Simulation summary

At the AM05 level, fcc aluminum ((111) biaxial strain, ε = +0.8%) shows a volume of 16 Å³ per atom. As measured, unstrained Al (Fm-3m) has a volume of 16.60 Å³/atom (diffraction).
According to r2SCAN+rVV10, trigonal Sc2OCl (#164) has a largest atomic moment of 0.10 μB, a magnetisation of 0.05 T, a size of the spin polarisation at Fermi level of 39 % and a lead of parallel spins over the best other order of 8 meV per magnetic atom.